Computed values

With r2SCAN, we obtain for a TaRh₃/ZnO(0001) stack a γ_int of 1.09 J/m2.

Calculations on tetragonal CoPt₂Cu in P4/mmm with r2SCAN yield a lattice parameter along the a axis of 2.721 Å, a c-axis length of 7.251 Å, a crystallographic density Dx of 15.86 g/cm³ and a mean NN distance of 2.636 Å.

Calculations on triclinic Pt₂S₂ClF₃ in P1 with rVV10 yield a crystallographic density Dx of 6.056 g/cm³, a mean NN distance of 1.958 Å, a lattice parameter along the a axis of 3.902 Å, a b of 6.153 Å, a c-axis length of 6.575 Å and a mean distance between the S site and its first-shell neighbors of 1.701 Å.

With r2SCAN, we obtain for tetragonal Ti₂Ru₄BeSi in I4₁/amd a crystallographic density Dx of 8.57 g/cm³, a formation energy ΔEcp relative to the most competing phases of 94 meV atom⁻¹, a cohesive energy of 6.06 eV/atom and a density of states at the Fermi level of 0.81 per eV per atom.

With r2SCAN+rVV10, we obtain for orthorhombic RbMnPuS₃ in Cmcm an E above hull of 24 meV atom⁻¹, a cohesive energy of 4.54 eV/atom, a crystallographic density Dx of 5.03 g/cm³ and an energy of formation including the spin-orbit interaction of -1.653 eV/atom.

With r2SCAN, we obtain for La4NiIn12 in Im-3m an optical absorption per unit volume of a small spherical particle in water between 400 and 700 nm of 17 μm²/μm³ and an optical absorption per unit volume of a small spherical particle in water between 700 and 1350 nm of 3.6 μm²/μm³.

Calculations on monoclinic Sr₃ZrTi₂O₉ in C2/m with r2SCAN yield a main component Vzz of the EFG tensor at Zr of 1.34 ×10²¹ V/m², an EFG asymmetry (Zr) of 0.20, a magnitude of CQ(Zr) of 5.68 MHz and a Zr NQR frequency ν_NQR (highest line) of 1.69 MHz.

With r2SCAN, we obtain for orthorhombic EuAg₂ in Imma a formation energy from the elements of -0.3 eV/atom.

Calculations on trigonal Mn₄Nb₂O₉ in P-3c1 with r2SCAN+U yield a formation energy from the elements of -2.5 eV/atom.

Calculations on monoclinic Cs₆HI₃Cl₂ in C2/m with r2SCAN+rVV10 yield a per-atom electron population of the occupied Cs(5p) states of 6.0, a DOS-weighted average of E − E_VBM over occupied Cs 5p states of -7.99 eV, a per-atom electron population of the occupied H(1s) states of 1.6, a DOS-weighted average of E − E_VBM over occupied H 1s states of -0.03 eV, a per-atom electron population of the occupied I(5p) states of 5.7 and a DOS-weighted average of E − E_VBM over occupied I 5p states of -1.44 eV.

Calculations on monoclinic Ag₂ZnP₂S₆ in C2/c with r2SCAN+rVV10 yield a formation energy from the elements of -0.4 eV/atom.

With r2SCAN+rVV10, we obtain for tetragonal ZnAs₂ in I4₁22 a formation energy from the elements of -0.1 eV/atom. Measurements on ZnAs2 (P21/c) find a formation enthalpy of -73.61 kJ/mol, or -0.2543 eV/atom (emf of a molten-salt cell).

With r2SCAN, we obtain for CrAu5 in Cm a main component Vzz of the EFG tensor at Cr of 1.35 ×10²¹ V/m², an EFG asymmetry (Cr) of 0.35, a magnitude of CQ(Cr) of 4.89 MHz and a Cr NQR frequency ν_NQR (highest line) of 2.49 MHz.

With r2SCAN, we obtain for CrMoN2 in P63/mmc a magnetization M of 0.0 μB per atom.

With r2SCAN, we obtain for triclinic Fe₄Ni₃ in P-1 a per-atom electron population of the occupied Fe(3d) states of 6.7, a Fe 3d-band center vs. EF (occupied states) of -2.92 eV, a per-atom electron population of the occupied Ni(3d) states of 8.8 and a Ni 3d-band center vs. EF (occupied states) of -2.34 eV.

With r2SCAN, we obtain for YCuIn2 in I4/mmm a plasma frequency of 4.81 eV, an rms electron group velocity at EF of 8.52 ×10⁵ m/s, a ρλ of 18.6 ×10⁻¹⁶ Ω m², a smallest principal plasma frequency of 3.42 eV, an ωp,max of 5.37 eV and a product of resistivity and electron mean free path along the most favourable axis of 15.3 ×10⁻¹⁶ Ω m².